Simulation summary

arsenopyrite-type FeAsTe by HSE06 => calculated minimum direct band gap 1.61 eV
Au2O(PO4) (P-1, No. 2) by HSE06 => calculated minimum direct band gap 2.74 eV
NaCuSe (P4/nmm, No. 129) by HSE06 => calculated minimum direct band gap 1.22 eV
actinium oxybromide (P4/nmm, No. 129) by r²SCAN+D4 => calculated minimum direct band gap 4.63 eV
KCrS (P4/nmm, No. 129) by HSE06 => calculated minimum direct band gap 0.43 eV
zinc diarsenide (I4122, No. 98) by HSE06 => calculated minimum direct band gap 1.54 eV [expt.: ZnAs2 (P21/c): band gap = 0.92 eV]
KMg(OH)3 (R3, No. 146) by r²SCAN+rVV10 => calculated minimum direct band gap 5.06 eV
calcium tungstate (Cmcm, No. 63) by HSE06 => calculated minimum direct band gap 6.48 eV
BaPa2O6 (R32, No. 155) by HSE06 => calculated minimum direct band gap 4.97 eV
TlBO3 (Pnma, No. 62) by r²SCANh => calculated minimum direct band gap 1.18 eV, crystal density 8.08 g/cm^3, decomposition energy (negative if stable) 172 meV per atom
Rb2LiYF6 (Fm-3m, No. 225) by HSE06 => calculated minimum direct band gap 9.22 eV, crystal density 3.97 g/cm^3, decomposition energy (negative if stable) 33 meV per atom
TaIrSn (F-43m, No. 216) by HSE06 => calculated minimum direct band gap 2.34 eV [expt.: smallest direct gap = 2.4 eV (powder, diffuse reflectance)]
indium(III) chloride (C2/m, No. 12) by HSE06 => calculated minimum direct band gap 4.97 eV
BeSiO3 (Pbcm, No. 57) by HSE06 => calculated minimum direct band gap 7.77 eV
TlScSe2 (R-3m, No. 166) by HSE06 => calculated minimum direct band gap 2.02 eV, crystal density 6.45 g/cm^3, decomposition energy (negative if stable) -30 meV per atom
TlCdAsTe3 (Pc, No. 7) by HSE06 => calculated minimum direct band gap 1.16 eV
wolframite-type scandium niobate (P2/c, No. 13) by HSE06 => calculated minimum direct band gap 5.20 eV [expt.: optical gap = 4.8 eV (from a fit with excitons, not a Tauc plot, at room temperature, by diffuse reflectance, on a powder)]
Li2SrHfF8 (I-4, No. 82) by HSE06 => calculated minimum direct band gap 9.52 eV
PaON (P4/nmm, No. 129) by HSE06 => calculated minimum direct band gap 3.10 eV
CsRb2Bi (Fm-3m, No. 225) by HSE06 => calculated minimum direct band gap 1.04 eV
Sr2SnI6 (P-3m1) by HSE06 => calculated minimum direct band gap 2.58 eV
PuCm2O5 (R-3m) by HSE06 => calculated minimum direct band gap 3.16 eV
Bi2OS2 (P4/nmm, No. 129) by HSE06 => calculated minimum direct band gap 1.28 eV [expt.: band gap = 0.99 eV (tetragonal layered, CeOBiS2 type, powder, diffuse reflectance)]
tetragonal perovskite potassium chromium trifluoride by HSE06 => calculated minimum direct band gap 3.49 eV
Cs2KBiF6 (Fm-3m) by HSE06 => calculated minimum direct band gap 6.44 eV, bandgap calculated with spin–orbit coupling (SOC) 5.38 eV, crystal density 4.59 g/cm^3, decomposition energy (negative if stable) 6 meV per atom
rubidium tetrafluoroaurate (I4/mcm, No. 140) by r²SCAN+rVV10 => calculated minimum direct band gap 3.03 eV
antimony(III) oxide (Pnnm, No. 58) by r²SCAN+rVV10 => calculated minimum direct band gap 3.39 eV [expt.: Sb2O3 (orthorhombic, Pccn): optical gap = 3.3 eV]
Li3CuSiO4 (Fmm2) by HSE06 => calculated minimum direct band gap 4.90 eV
Cs2RuPbH6 (Fm-3m, No. 225) by HSE06 => calculated minimum direct band gap 1.61 eV
cesium tungstate (Pnma, No. 62), spin-paired calculation by r²SCAN+U => calculated minimum direct band gap 5.47 eV
LuGaO3 (C2/m, No. 12) by HSE06 => calculated minimum direct band gap 4.67 eV, crystal density 7.46 g/cm^3 [expt.: LuGaO3 (phase not stated): density = 8.8 g/cm³]
titanium dioxide (I4/mmm, No. 139) by r²SCANh => calculated minimum direct band gap 3.66 eV, crystal density 3.76 g/cm^3, decomposition energy (negative if stable) 48 meV per atom [expt.: TiO2 (anatase, I41/amd): smallest direct gap = 3.5 eV; TiO2 (tetragonal 4/mmm): density = 4250 kg/m³ (single crystal)]